{"compound": "erbium nickel phosphide Er₂Ni₁₂P₇", "space_group": "P6̄, hexagonal", "method": "r2SCAN", "ΔE_f [eV atom⁻¹]": -0.8}
{"compound": "β-Si₃N₄", "system": "O-for-N substitution, site 2c at 1/3 2/3 0.25, in the growth that favours it most", "method": "r²SCAN with HSE06 band edges", "formation energy (E_F = E_g/2) [eV]": 1.37}
{"compound": "intermetallic MnNiRh₂", "space_group": "I4̄m2, tetragonal", "method": "r2SCAN", "worst-axis ρ_0λ [×10⁻¹⁶ Ω m²]": 20.0}
{"compound": "1T-TiS₂", "expt.": "formation enthalpy -407 kJ/mol (powder, thermochemical tables of Kubaschewski et al.)", "method": "r²SCAN+rVV10", "ΔE_f [eV atom⁻¹]": -1.5}
{"compound": "Zr₅V₂C₂N₅", "space_group": "P1, triclinic", "system": "neutral vacant N site (site 3 of 5), 28-atom cell", "method": "r2SCAN", "mean radial shift ⟨Δr⟩ of the defect's first neighbours (negative if inward) [Å]": 0.045}
{"compound": "calcium ruthenium platinum germanide CaRuPtGe₂", "space_group": "I4̄m2, tetragonal", "method": "r2SCAN", "electric field gradient (EFG) V_zz at calcium nuclei [×10²¹ V/m²]": -1.95, "EFG asymmetry parameter η at the Ca site": 0.00, "Ca quadrupolar coupling constant C_Q (absolute value) [MHz]": 1.93, "max. NQR freq. (Ca) [MHz]": 0.413, "EFG asymmetry parameter η at the Ru site": 0.00}
{"compound": "calcium platinum germanide Ca₂PtGe₃", "space_group": "P6/mmm, hexagonal", "method": "r2SCAN", "pressure derivative of the highest mode frequency [cm-1/GPa]": 5.3, "mode Grüneisen parameter of the highest-frequency phonon": 1.27, "minimum Grüneisen coefficient of vibrational modes with wavenumbers of at least 50 cm-1": 0.5, "K [GPa]": 62}
{"compound": "Rb3YCl6", "space_group": "R-3", "method": "HSE03", "remark": "without LO-TO splitting", "ω_max(Γ) [1/cm]": 260}
{"compound": "KH₂PO₃S", "space_group": "Cm, monoclinic", "method": "r2SCAN", "remark": "signs depend on the cell's orientation", "piezoelectric stress coefficient e31 [C/m²]": 0.07, "piezoelectric stress coefficient e32 [C/m²]": 0.15, "piezoelectric stress coefficient e33 [C/m²]": 0.18, "piezoelectric stress coefficient e35 [C/m²]": -0.01}
{"compound": "MgZr2Ir2", "space_group": "P4/mbm", "method": "r2SCAN", "intensity reflection coefficient at 450 nm [%]": 51, "intensity reflection coefficient at 550 nm [%]": 47, "intensity reflection coefficient at 633 nm [%]": 46, "intensity reflection coefficient at 650 nm [%]": 47}
{"compound": "As₂S₃ (010) [P2₁/c]/Ba₃W₂O₉ (011̄2) [R3̄c] stack", "method": "r²SCAN+rVV10", "work of separation [J m⁻²]": 0.35, "minimum interfacial distance [Å]": 2.63, "interfacial dipole shift [eV]": -0.03}
{"compound": "vanadium sulfide V₉S₈", "space_group": "P1, triclinic", "method": "r2SCAN", "B/G": 1.35, "speed of sound (longitudinal) [km/s]": 5.53, "transverse sound velocity [km/s]": 3.37, "v_m [km/s]": 3.73, "Debye characteristic temperature [K]": 436, "minimum phonon thermal conductivity [W/(m·K)]": 1.1}
{"compound": "intermetallic V₂Ru", "space_group": "I4/mmm, tetragonal", "system": "Fe-for-Ru substitution, 1 in 9", "method": "PBEsol", "DOS within ~0.4 eV of E_F [states/eV per atom]": 0.848}
{"compound": "manganese ruthenium gallium antimonide Mn₃RuGaSb₅", "space_group": "P6₃mc, hexagonal", "method": "r²SCAN+rVV10", "magnetic moment per atom [μB/atom]": 0.0}
{"compound": "LaBiO₂Te", "space_group": "I4mm, tetragonal", "system": "at 300 K", "method": "r2SCAN", "lattice thermal conductivity κ_L of an individual 100 nm crystallite along the a axis [W/(m·K)]": 2.2, "b-axis κ_ph within one 100 nm crystallite [W/(m·K)]": 2.2, "c-axis κ_ph within one 100 nm crystallite [W/(m·K)]": 0.61}
{"compound": "lead manganese oxide PbMn₂O₆", "space_group": "P3̄1m, trigonal", "system": "Al-for-Mn substitution, 1 in 6", "method": "r2SCAN", "remark": "not the ground state", "DOS within ~0.4 eV of E_F [states/eV per atom]": 0.275, "electron spin polarization in an energy window around E_F [%]": 91.30, "total magnetization of the cell [μ_B]": 14, "largest local spin magnetic moment μ_spin [μ_B]": 2.732}
{"compound": "ScHfCr4", "space_group": "F222", "method": "r2SCAN", "theoretical density [g cm⁻³]": 6.96}
{"compound": "SrZrSe3", "space_group": "Pnma", "method": "r2SCAN", "V/N [Å³ per atom]": 26}
{"compound": "FeSnSbO₆", "space_group": "P4₂nm, tetragonal", "method": "r²SCAN+U and HSE06", "remark": "signs depend on the cell's orientation", "piezoelectric stress coefficient e15 [C/m²]": -0.03, "piezoelectric stress coefficient e31 [C/m²]": 0.00, "piezoelectric stress coefficient e33 [C/m²]": 0.02}
{"compound": "intermetallic FePt₆Pd", "space_group": "P4/mmm, tetragonal", "method": "LDA", "magnetic moment per atom [μB/atom]": 0.5}
{"compound": "LiTl(IO₃)₄", "space_group": "P1̄, triclinic", "method": "r²SCAN+rVV10", "per-atom electron population of the occupied Tl(6s) states": 0.7, "occupied Tl 6s band centre relative to the VBM [eV]": -5.78, "per-atom electron population of the occupied Tl(6p) states": 0.7, "occupied Tl 6p band centre relative to the VBM [eV]": -3.87, "per-atom electron population of the occupied I(5p) states": 2.2, "occupied I 5p band centre relative to the VBM [eV]": -5.00}
{"compound": "CuAuSeS₃", "space_group": "P2₁/m, monoclinic", "method": "r2SCAN", "distance to the convex hull [meV per atom]": 47, "cohesive energy per atom [eV atom⁻¹]": 3.21, "theoretical density [g cm⁻³]": 5.87, "formation enthalpy with spin-orbit coupling [eV atom⁻¹]": -0.100}
{"compound": "C10H10FN2O2V", "space_group": "C2/c", "method": "r²SCAN+rVV10", "distance to the convex hull [meV per atom]": 210, "cohesive energy per atom [eV atom⁻¹]": 5.10, "theoretical density [g cm⁻³]": 1.73}
{"compound": "BeMg₃TeS₃", "space_group": "R3m, rhombohedral", "method": "HSE12", "calculated E_gap [eV]": 3.0}